Computed values

We ran PBEsol on Ti4CoGa3 in P4/mmm and found that its bulk modulus is 140 GPa.
We ran r²SCAN+rVV10 on SrLa4Te5 in I4/mmm and found that its bulk modulus is 55 GPa.
We ran r2SCAN on β-molybdenum diboride in R$\bar{3}$m and found that its bulk modulus is 312 GPa. Measurements on it find a bulk modulus of 314 GPa (powder, synchrotron XRD in diamond anvil cell to 24.1 GPa).
We ran r2SCAN on ordered Sc$_{2}$AsSe$_{0.5}$S$_{0.5}$ in P2/m and found that its bulk modulus is 92 GPa.
We ran r2SCAN on PtBeSi in Pnma and found that its bulk modulus is 166 GPa.
We ran r2SCAN on Pd$_{7}$Se$_{2}$ in P2$_{1}$/c and found that its bulk modulus is 145 GPa.
We ran PET-OMAD-S (machine-learned potential) on Al7P2As5 in R3m and found that its bulk modulus is 72 GPa.
When C3H2N2O3 in P21/c is calculated with r²SCAN+rVV10, the bulk modulus is 21 GPa.
We ran r2SCAN on Ti$_{2}$IrN in R$\bar{3}$m and found that its bulk modulus is 254 GPa.
When Ti2TaP in Cmcm is calculated with PBEsol, the bulk modulus is 186 GPa.
When La$_{3}$Ir$_{2}$Cu in Pnma is calculated with r2SCAN, the bulk modulus is 66 GPa.
When Ta$_{8}$Pt in Fmmm is calculated with r2SCAN, the bulk modulus is 216 GPa.
When PbSb$_{2}$Te$_{4}$ in R$\bar{3}$m is calculated with r²SCAN+rVV10, the bulk modulus is 33 GPa.
We ran r²SCAN+rVV10 on C$_{5}$H$_{8}$N$_{4}$O$_{6}$ in P$\bar{1}$ and found that its bulk modulus is 21 GPa.
When Fe5Al6 in Immm is calculated with r²SCAN+rVV10, the bulk modulus is 132 GPa.
When Mg$_{2}$RuSn in P6$_{3}$/mmc is calculated with r2SCAN, the bulk modulus is 91 GPa.
We ran r2SCAN on Cu2As2O7 in C2/m and found that its bulk modulus is 85 GPa.
We ran r2SCAN on ScInGe in Cmcm and found that its bulk modulus is 76 GPa.
When ScNbO$_{4}$ (scandium niobate) in C2/m is calculated with SevenNet-l3i5 (machine-learned potential), the bulk modulus is 149 GPa.
When NaHF$_{2}$ (sodium bifluoride) in R$\bar{3}$m is calculated with r2SCAN, the bulk modulus is 38 GPa.
We ran MACE-MPA-0 (machine-learned potential) on SrAl2PtPb in I4mm and found that its bulk modulus is 52 GPa.
When LaNiIn in P$\bar{6}$2m is calculated with r2SCAN, the bulk modulus is 77 GPa.
We ran r2SCAN on K$_{2}$SrP$_{4}$O$_{12}$ in I$\bar{4}$ and found that its bulk modulus is 29 GPa.
We ran r2SCAN on Zr$_{10}$VBi$_{5}$ in I422 and found that its bulk modulus is 105 GPa.